Within r2SCAN, RbPbBr2Cl in I4/mcm is found to have a r2SCAN band gap without spin-orbit coupling of 2.54 eV.
In experiments on Rh3Th (Pm-3m), the volume is 18.17 Å³/atom (diffraction). Within PBEsol, L12 Rh3Th is found to have a cell volume per atom of 16.9 Å^3/atom.
GaZn2Cu2 in No. 164 was studied in r2SCAN, where its bulk modulus B0 equals 110 GPa.
Within r2SCAN+rVV10, Pb8BaAs6 in No. 148 is found to have a shortest Pb–As bond length of 2.82 Å and a shortest Ba–As bond length of 3.21 Å.